First-principles data

[GGA-PBEsol] wurtzite AlP (space group P63mc): lowest optical phonon frequency at Γ (imaginary shown as negative) = 99.12 1/cm, mean linear thermal expansivity at room temperature = 2.604 ppm/°C, in-plane (⊥ c) coefficient of linear thermal expansion at room temperature = 2.715 ppm/°C, c-axis coefficient of thermal expansion (CTE) at room temperature = 2.380 ppm/°C, Grüneisen parameter at room temperature = 0.405, isobaric heat capacity at room temperature = 41.36 J/(mol K) [experiment: AlP (F-43m): linear thermal expansion coefficient = 4.5 10⁻⁶/K (300 K), heat capacity = 42.04 J/(mol K) (298.15 K)]
[PET-OMAD-S (machine-learned potential)] Mo₂NbTi (space group #65): lowest optical phonon frequency at Γ (imaginary shown as negative) = 96.64 1/cm, mean linear thermal expansivity at room temperature = 6.836 ppm/°C, Grüneisen parameter at room temperature = 1.547, isobaric heat capacity at room temperature = 94.32 J/(mol K), S at 298.15 K = 121.92 J/(mol K)
[GGA-PBEsol] PtSiTi (space group #62): lowest optical phonon frequency at Γ (imaginary shown as negative) = 78.66 1/cm, mean linear thermal expansivity at room temperature = 7.561 ppm/°C, Grüneisen parameter at room temperature = 1.850, isobaric heat capacity at room temperature = 67.02 J/(mol K), S at 298.15 K = 80.07 J/(mol K)
[GGA-PBEsol] Li2MgTl (space group Fm-3m): lowest optical phonon frequency at Γ (imaginary shown as negative) = 133.6 1/cm, mean linear thermal expansivity at room temperature = 35.77 ppm/°C, Grüneisen parameter at room temperature = 1.605, isobaric heat capacity at room temperature = 95.56 J/(mol K), S at 298.15 K = 132.28 J/(mol K)
[PET-OMAD-S (machine-learned potential)] CoTa₂ (space group #140): lowest optical phonon frequency at Γ (imaginary shown as negative) = 96.07 1/cm, mean linear thermal expansivity at room temperature = 7.929 ppm/°C, Grüneisen parameter at room temperature = 1.875, isobaric heat capacity at room temperature = 72.36 J/(mol K), S at 298.15 K = 107.76 J/(mol K)
[GGA-PBEsol] Al₃Ta (space group #123): lowest optical phonon frequency at Γ (imaginary shown as negative) = 78.35 1/cm, mean linear thermal expansivity at room temperature = 12.09 ppm/°C, in-plane (⊥ c) coefficient of linear thermal expansion at room temperature = 11.82 ppm/°C, c-axis coefficient of thermal expansion (CTE) at room temperature = 12.63 ppm/°C, Grüneisen parameter at room temperature = 1.754, isobaric heat capacity at room temperature = 93.92 J/(mol K) [experiment: Al3Ta (I4/mmm): linear thermal expansion coefficient = 11.7 10⁻⁶/K]
[GGA-PBEsol] S₄SnTi (space group #82): lowest optical phonon frequency at Γ (imaginary shown as negative) = 72.94 1/cm, mean linear thermal expansivity at room temperature = 19.68 ppm/°C, Grüneisen parameter at room temperature = 0.531, isobaric heat capacity at room temperature = 135.06 J/(mol K), S at 298.15 K = 201.36 J/(mol K)
[GGA-PBEsol] Si₇Sn (space group #160): lowest optical phonon frequency at Γ (imaginary shown as negative) = 59.24 1/cm, mean linear thermal expansivity at room temperature = 2.857 ppm/°C, Grüneisen parameter at room temperature = 0.443, isobaric heat capacity at room temperature = 165.84 J/(mol K), S at 298.15 K = 179.12 J/(mol K)
[GGA-PBEsol] In₄P₃Sb (space group #215): lowest optical phonon frequency at Γ (imaginary shown as negative) = 52.14 1/cm, mean linear thermal expansivity at room temperature = 4.833 ppm/°C, Grüneisen parameter at room temperature = 0.611, isobaric heat capacity at room temperature = 185.44 J/(mol K), S at 298.15 K = 284.48 J/(mol K)
[PET-OMAD-S (machine-learned potential)] GeLiTl (space group #216): lowest optical phonon frequency at Γ (imaginary shown as negative) = 146.5 1/cm, mean linear thermal expansivity at room temperature = 23.30 ppm/°C, Grüneisen parameter at room temperature = 1.635, isobaric heat capacity at room temperature = 73.56 J/(mol K), S at 298.15 K = 118.80 J/(mol K)
[GGA-PBEsol] FSbSrZn (space group #129): lowest optical phonon frequency at Γ (imaginary shown as negative) = 42.18 1/cm, mean linear thermal expansivity at room temperature = 17.70 ppm/°C, Grüneisen parameter at room temperature = 1.409, isobaric heat capacity at room temperature = 97.36 J/(mol K), S at 298.15 K = 151.80 J/(mol K)
[PET-OMAD-S (machine-learned potential)] α-Mg₃Sb₂, external pressure of 3 GPa: lowest optical phonon frequency at Γ (imaginary shown as negative) = 83.09 1/cm, mean linear thermal expansivity at room temperature = 17.99 ppm/°C, in-plane (⊥ c) coefficient of linear thermal expansion at room temperature = 17.11 ppm/°C, c-axis coefficient of thermal expansion (CTE) at room temperature = 19.74 ppm/°C, Grüneisen parameter at room temperature = 1.889, isobaric heat capacity at room temperature = 120.80 J/(mol K) [experiment: Mg3Sb2 (P-3m1) at ambient pressure: linear thermal expansion coefficient = 22.3 10⁻⁶/K (polycrystal, 300 to 773 K, dilatometry), heat capacity = 124 J/(mol K) (298 K); Mg3Sb2 (trigonal, CaAl2Si2-type, P-3m1) at ambient pressure: linear thermal expansion coefficient = 18.8 10⁻⁶/K (in the basal plane, 299 to 770 K, multi-temperature synchrotron powder XRD), linear thermal expansion coefficient = 24.2 10⁻⁶/K (along c, 299 to 770 K, multi-temperature synchrotron powder XRD)]
[PET-OMAD-S (machine-learned potential)] cubic Laves phase Rh₂Y: lowest optical phonon frequency at Γ (imaginary shown as negative) = 63.08 1/cm, mean linear thermal expansivity at room temperature = 9.284 ppm/°C, Grüneisen parameter at room temperature = 1.956, isobaric heat capacity at room temperature = 72.75 J/(mol K), S at 298.15 K = 109.38 J/(mol K)
[PET-OMAD-S (machine-learned potential)] NaTl-type LiZn (space group Fd-3m): lowest optical phonon frequency at Γ (imaginary shown as negative) = 147.9 1/cm, mean linear thermal expansivity at room temperature = 27.46 ppm/°C, Grüneisen parameter at room temperature = 1.465, isobaric heat capacity at room temperature = 45.98 J/(mol K), S at 298.15 K = 57.56 J/(mol K)
[GGA-PBEsol] ilmenite-type GeMgO₃: lowest optical phonon frequency at Γ (imaginary shown as negative) = 197.3 1/cm, mean linear thermal expansivity at room temperature = 7.492 ppm/°C, in-plane (⊥ c) coefficient of linear thermal expansion at room temperature = 6.678 ppm/°C, c-axis coefficient of thermal expansion (CTE) at room temperature = 9.121 ppm/°C, Grüneisen parameter at room temperature = 1.300, isobaric heat capacity at room temperature = 90.30 J/(mol K) [experiment: linear thermal expansion coefficient = 7.77 10⁻⁶/K (333 K, X-ray powder diffraction), linear thermal expansion coefficient = 6.84 10⁻⁶/K (in the basal plane, 315 K, X-ray powder diffraction)]
[GGA-PBEsol] 2H-CuYO2 (space group P63/mmc): lowest optical phonon frequency at Γ (imaginary shown as negative) = 36.05 1/cm, isobaric heat capacity at room temperature = 81.28 J/(mol K), S at 298.15 K = 100.16 J/(mol K)
[PET-OMAD-S (machine-learned potential)] AgAuLi₂ (space group #225): lowest optical phonon frequency at Γ (imaginary shown as negative) = 88.73 1/cm, mean linear thermal expansivity at room temperature = 29.22 ppm/°C, Grüneisen parameter at room temperature = 2.061, isobaric heat capacity at room temperature = 93.00 J/(mol K), S at 298.15 K = 135.08 J/(mol K)
[GGA-PBEsol] B20 CoSi: lowest optical phonon frequency at Γ (imaginary shown as negative) = 202.4 1/cm, mean linear thermal expansivity at room temperature = 8.292 ppm/°C, Grüneisen parameter at room temperature = 1.816, isobaric heat capacity at room temperature = 42.68 J/(mol K), S at 298.15 K = 40.20 J/(mol K) [experiment: linear thermal expansion coefficient = 11.1 10⁻⁶/K (293 to 1073 K), heat capacity = 10.6 cal/(mol K) (293 K), standard entropy = 10.3 cal/(mol K) (single crystal, 298 K)]
[PET-OMAD-S (machine-learned potential)] GeN₂Zn (space group #166): lowest optical phonon frequency at Γ (imaginary shown as negative) = 102.7 1/cm, mean linear thermal expansivity at room temperature = 11.10 ppm/°C, in-plane (⊥ c) coefficient of linear thermal expansion at room temperature = 10.56 ppm/°C, c-axis coefficient of thermal expansion (CTE) at room temperature = 12.20 ppm/°C, Grüneisen parameter at room temperature = 2.039, isobaric heat capacity at room temperature = 80.52 J/(mol K)
[PET-OMAD-S (machine-learned potential)] Cd₂HgS₃ (space group #156): lowest optical phonon frequency at Γ (imaginary shown as negative) = 26.71 1/cm, mean linear thermal expansivity at room temperature = 2.445 ppm/°C, Grüneisen parameter at room temperature = 0.283, isobaric heat capacity at room temperature = 139.86 J/(mol K), S at 298.15 K = 236.34 J/(mol K)
[PET-OMAD-S (machine-learned potential)] CRh₃Y (space group #221): lowest optical phonon frequency at Γ (imaginary shown as negative) = 133.0 1/cm, mean linear thermal expansivity at room temperature = 8.447 ppm/°C, Grüneisen parameter at room temperature = 1.965, isobaric heat capacity at room temperature = 112.75 J/(mol K), S at 298.15 K = 150.15 J/(mol K)
[GGA-PBEsol] GaNi₂Ta (space group #225): lowest optical phonon frequency at Γ (imaginary shown as negative) = 139.6 1/cm, mean linear thermal expansivity at room temperature = 11.20 ppm/°C, Grüneisen parameter at room temperature = 2.309, isobaric heat capacity at room temperature = 99.00 J/(mol K), S at 298.15 K = 147.96 J/(mol K)
[GGA-PBEsol] MoNiRu₂ (space group #187): lowest optical phonon frequency at Γ (imaginary shown as negative) = 107.7 1/cm, mean linear thermal expansivity at room temperature = 8.244 ppm/°C, in-plane (⊥ c) coefficient of linear thermal expansion at room temperature = 8.034 ppm/°C, c-axis coefficient of thermal expansion (CTE) at room temperature = 8.664 ppm/°C, Grüneisen parameter at room temperature = 2.308, isobaric heat capacity at room temperature = 99.20 J/(mol K)
[PET-OMAD-S (machine-learned potential)] B11 AgZr (space group #129): lowest optical phonon frequency at Γ (imaginary shown as negative) = 127.4 1/cm, mean linear thermal expansivity at room temperature = 10.60 ppm/°C, Grüneisen parameter at room temperature = 1.700, isobaric heat capacity at room temperature = 48.78 J/(mol K), S at 298.15 K = 75.46 J/(mol K)